Computed values

DFT (r2SCAN) run on tetragonal LaFeRuGe₂ (I4̄m2) finished: energy above the convex hull = 51 meV atom⁻¹, atomization energy per atom = 5.09 eV/atom, DOS at the Fermi level = 0.50 per eV per atom, γ_bare = 5.85 mJ/(mol K²), theoretical density = 7.94 g/cm³
DFT (r2SCAN) run on tetragonal Ta₂Ir₂Au (P4/mbm) finished: energy above the convex hull = 55 meV atom⁻¹, atomization energy per atom = 7.18 eV/atom, DOS at the Fermi level = 0.55 per eV per atom, γ_bare = 6.45 mJ/(mol K²), theoretical density = 18.55 g/cm³, formation enthalpy with spin-orbit coupling = -0.477 eV/atom
DFT (r2SCAN) run on orthorhombic BaPt₃Al₅ (Cmcm) finished: energy above the convex hull = 7 meV atom⁻¹, atomization energy per atom = 5.09 eV/atom, DOS at the Fermi level = 0.37 per eV per atom, γ_bare = 7.83 mJ/(mol K²), theoretical density = 8.22 g/cm³, formation enthalpy with spin-orbit coupling = -0.964 eV/atom
DFT (r2SCAN) run on hexagonal SrRh (P6₃/mmc) finished: energy above the convex hull = 4 meV atom⁻¹, atomization energy per atom = 3.86 eV/atom, DOS at the Fermi level = 0.35 per eV per atom, γ_bare = 1.64 mJ/(mol K²), theoretical density = 5.79 g/cm³
DFT (r2SCAN) run on tetragonal RhSnIrO₆ (P4₂nm) finished: energy above the convex hull = 69 meV atom⁻¹, atomization energy per atom = 4.86 eV/atom, DOS at the Fermi level = 0.15 per eV per atom, γ_bare = 3.24 mJ/(mol K²), theoretical density = 8.47 g/cm³, formation enthalpy with spin-orbit coupling = -1.220 eV/atom
DFT (r2SCAN) run on rhombohedral Sc₈Ge₃AsTe₄ (R3̄m) finished: energy above the convex hull = 11 meV atom⁻¹, atomization energy per atom = 4.77 eV/atom, DOS at the Fermi level = 0.20 per eV per atom, γ_bare = 7.7 mJ/(mol K²), theoretical density = 5.19 g/cm³, formation enthalpy with spin-orbit coupling = -1.275 eV/atom
DFT (r2SCAN) run on PdGe2 (Fm-3m) finished: energy above the convex hull = 150 meV atom⁻¹, atomization energy per atom = 4.08 eV/atom, DOS at the Fermi level = 0.34 per eV per atom, γ_bare = 2.40 mJ/(mol K²), theoretical density = 7.69 g/cm³
DFT (r2SCAN) run on tetragonal YIr₂Si₂ (P4/nmm) finished: energy above the convex hull = 28 meV atom⁻¹, atomization energy per atom = 6.69 eV/atom, DOS at the Fermi level = 0.44 per eV per atom, γ_bare = 5.15 mJ/(mol K²), theoretical density = 10.61 g/cm³, formation enthalpy with spin-orbit coupling = -1.136 eV/atom; vs measured: Sommerfeld coefficient 8 mJ/(mol K²) (from the heat capacity, on a polycrystal)
DFT (r2SCAN) run on SrAu11Ge (C2/m) finished: energy above the convex hull = 36 meV atom⁻¹, atomization energy per atom = 3.52 eV/atom, DOS at the Fermi level = 0.28 per eV per atom, γ_bare = 8.5 mJ/(mol K²), theoretical density = 15.35 g/cm³, formation enthalpy with spin-orbit coupling = -0.186 eV/atom
DFT (r2SCAN) run on rhombohedral Ta₂Mn₃Os (R3̄m) finished: energy above the convex hull = 29 meV atom⁻¹, atomization energy per atom = 5.81 eV/atom, DOS at the Fermi level = 0.83 per eV per atom, γ_bare = 11.70 mJ/(mol K²), theoretical density = 13.78 g/cm³, formation enthalpy with spin-orbit coupling = -0.199 eV/atom
DFT (r2SCAN) run on rhombohedral La₃Cu₂Ga₇ (R3̄m) finished: energy above the convex hull = 104 meV atom⁻¹, atomization energy per atom = 3.85 eV/atom, DOS at the Fermi level = 0.40 per eV per atom, γ_bare = 11.3 mJ/(mol K²), theoretical density = 7.34 g/cm³
DFT (r2SCAN) run on monoclinic IrP₄ (P2₁/c) finished: energy above the convex hull = 103 meV atom⁻¹, atomization energy per atom = 4.63 eV/atom, DOS at the Fermi level = 0.14 per eV per atom, γ_bare = 1.65 mJ/(mol K²), theoretical density = 6.72 g/cm³, formation enthalpy with spin-orbit coupling = -0.488 eV/atom
DFT (r2SCAN) run on orthorhombic Zr₂Mn₂In (Cmmm) finished: energy above the convex hull = 129 meV atom⁻¹, atomization energy per atom = 4.19 eV/atom, DOS at the Fermi level = 0.83 per eV per atom, γ_bare = 9.80 mJ/(mol K²), theoretical density = 6.87 g/cm³
DFT (r2SCAN) run on orthorhombic Sc₂PdPt₂Zn (Ibam) finished: energy above the convex hull = 82 meV atom⁻¹, atomization energy per atom = 5.16 eV/atom, DOS at the Fermi level = 0.46 per eV per atom, γ_bare = 6.48 mJ/(mol K²), theoretical density = 10.39 g/cm³, formation enthalpy with spin-orbit coupling = -0.974 eV/atom
r²SCAN+rVV10 run on rhombohedral SmAm₄Se₅ (R3̄m) (remark: 4f levels left out) finished: energy above the convex hull = 2 meV atom⁻¹, DOS at the Fermi level = 0.28 per eV per atom, γ_bare = 6.7 mJ/(mol K²), theoretical density = 9.52 g/cm³, net magnetic moment excluding 4f moments = 27.80 μB per formula unit
DFT (r2SCAN) run on tetragonal TiNi₆Ge (P4/mmm) finished: energy above the convex hull = 20 meV atom⁻¹, atomization energy per atom = 4.90 eV/atom, DOS at the Fermi level = 0.33 per eV per atom, γ_bare = 6.16 mJ/(mol K²), theoretical density = 8.76 g/cm³
DFT (r2SCAN) run on Sr2Au3Ga4Si2 (Cmmm) finished: energy above the convex hull = 27 meV atom⁻¹, atomization energy per atom = 3.65 eV/atom, DOS at the Fermi level = 0.33 per eV per atom, γ_bare = 8.7 mJ/(mol K²), theoretical density = 7.92 g/cm³, formation enthalpy with spin-orbit coupling = -0.533 eV/atom
DFT (r2SCAN) run on tetragonal ThMgGe₂ (I4/mmm) finished: energy above the convex hull = 39 meV atom⁻¹, atomization energy per atom = 4.44 eV/atom, DOS at the Fermi level = 0.09 per eV per atom, γ_bare = 0.84 mJ/(mol K²), theoretical density = 7.32 g/cm³, formation enthalpy with spin-orbit coupling = -0.589 eV/atom
DFT (r2SCAN) run on orthorhombic Sc₆MgCo₂ (Immm) finished: energy above the convex hull = 76 meV atom⁻¹, atomization energy per atom = 4.02 eV/atom, DOS at the Fermi level = 1.14 per eV per atom, γ_bare = 24.12 mJ/(mol K²), theoretical density = 3.71 g/cm³
DFT (r2SCAN) run on La4Rh4Ge3 (C2/c) finished: energy above the convex hull = 0.0 meV atom⁻¹, atomization energy per atom = 5.44 eV/atom, DOS at the Fermi level = 0.42 per eV per atom, γ_bare = 10.9 mJ/(mol K²), theoretical density = 8.35 g/cm³
r²SCAN+rVV10 run on HfNbTe4 (C2/m) finished: energy above the convex hull = 50 meV atom⁻¹, atomization energy per atom = 4.63 eV/atom, DOS at the Fermi level = 0.52 per eV per atom, γ_bare = 7.32 mJ/(mol K²), theoretical density = 7.53 g/cm³, formation enthalpy with spin-orbit coupling = -0.711 eV/atom
DFT (r2SCAN) run on hexagonal Ti₅Ge₃C (P6₃/mcm) finished: energy above the convex hull = 0.0 meV atom⁻¹, atomization energy per atom = 5.58 eV/atom, DOS at the Fermi level = 0.63 per eV per atom, γ_bare = 13.41 mJ/(mol K²), theoretical density = 6.01 g/cm³
DFT (r2SCAN) run on Nb3Mo2Fe (Cmmm) finished: energy above the convex hull = 60 meV atom⁻¹, atomization energy per atom = 5.91 eV/atom, DOS at the Fermi level = 0.62 per eV per atom, γ_bare = 8.76 mJ/(mol K²), theoretical density = 9.04 g/cm³
r²SCAN+rVV10 run on ThSe (Fm-3m) finished: energy above the convex hull = 7 meV atom⁻¹, atomization energy per atom = 6.27 eV/atom, DOS at the Fermi level = 0.71 per eV per atom, γ_bare = 3.32 mJ/(mol K²), theoretical density = 9.95 g/cm³, formation enthalpy with spin-orbit coupling = -1.726 eV/atom; vs measured: density 10.2 g/cm³ (NaCl type, X-ray density, X-ray diffraction)
DFT (r2SCAN) run on cubic Ni₃Al₁₅Ge₄ (Im3̄m) finished: energy above the convex hull = 15 meV atom⁻¹, atomization energy per atom = 4.00 eV/atom, DOS at the Fermi level = 0.22 per eV per atom, γ_bare = 11.2 mJ/(mol K²), theoretical density = 3.94 g/cm³
DFT (r2SCAN) run on monoclinic LaCu₁₁Ga (C2/m) finished: energy above the convex hull = 41 meV atom⁻¹, atomization energy per atom = 3.91 eV/atom, DOS at the Fermi level = 0.33 per eV per atom, γ_bare = 10.0 mJ/(mol K²), theoretical density = 8.52 g/cm³
DFT (r2SCAN) run on trigonal Ta₁₀Ge₆B (P3̄1m) finished: energy above the convex hull = 0.0 meV atom⁻¹, atomization energy per atom = 6.89 eV/atom, DOS at the Fermi level = 0.37 per eV per atom, γ_bare = 14.8 mJ/(mol K²), theoretical density = 13.95 g/cm³, formation enthalpy with spin-orbit coupling = -0.486 eV/atom
r²SCAN+rVV10 run on tetragonal LaBiSb₂ (P4/mmm) finished: energy above the convex hull = 110 meV atom⁻¹, atomization energy per atom = 3.76 eV/atom, DOS at the Fermi level = 0.55 per eV per atom, γ_bare = 5.20 mJ/(mol K²), theoretical density = 8.45 g/cm³, formation enthalpy with spin-orbit coupling = -0.664 eV/atom
DFT (r2SCAN) run on tetragonal YAgP₂ (P4/nmm) finished: energy above the convex hull = 135 meV atom⁻¹, atomization energy per atom = 4.26 eV/atom, DOS at the Fermi level = 0.21 per eV per atom, γ_bare = 1.96 mJ/(mol K²), theoretical density = 5.71 g/cm³
DFT (r2SCAN) run on Sc4TiAl3 (P4/mmm) finished: energy above the convex hull = 9 meV atom⁻¹, atomization energy per atom = 4.33 eV/atom, DOS at the Fermi level = 0.46 per eV per atom, γ_bare = 8.64 mJ/(mol K²), theoretical density = 3.23 g/cm³
DFT (r2SCAN) run on monoclinic CaY₅Se₆ (C2/m) finished: energy above the convex hull = 10 meV atom⁻¹, atomization energy per atom = 5.21 eV/atom, DOS at the Fermi level = 0.42 per eV per atom, γ_bare = 12.0 mJ/(mol K²), theoretical density = 5.50 g/cm³
DFT (r2SCAN) run on orthorhombic Ta₆Mo₅Ni (Immm) finished: energy above the convex hull = 35 meV atom⁻¹, atomization energy per atom = 6.89 eV/atom, DOS at the Fermi level = 0.54 per eV per atom, γ_bare = 15.4 mJ/(mol K²), theoretical density = 13.79 g/cm³, formation enthalpy with spin-orbit coupling = -0.184 eV/atom